{"compound": "PbHClF2", "space_group": "No. 11", "method": "HSE", "calculated lowest direct bandgap [eV]": 5.21, "calculated band gap including spin-orbit coupling [eV]": 4.68, "calculated direct gap Eg,dir with spin-orbit coupling included [eV]": 4.68}
{"compound": "double perovskite Sr2ZnWO6", "space_group": "No. 14", "method": "HSE", "calculated lowest direct bandgap [eV]": 4.77, "calculated band gap including spin-orbit coupling [eV]": 4.50, "calculated direct gap Eg,dir with spin-orbit coupling included [eV]": 4.63}
{"compound": "SbF3", "space_group": "No. 12", "measured": "SbF3 (Ama2): optical gap 4.3 eV (UV-vis-NIR absorption edge)", "method": "HSE", "calculated lowest direct bandgap [eV]": 6.04, "calculated band gap including spin-orbit coupling [eV]": 5.37, "calculated direct gap Eg,dir with spin-orbit coupling included [eV]": 6.00}
{"compound": "Y2SCl4", "space_group": "No. 15", "method": "HSE", "calculated lowest direct bandgap [eV]": 4.59, "calculated band gap including spin-orbit coupling [eV]": 4.58}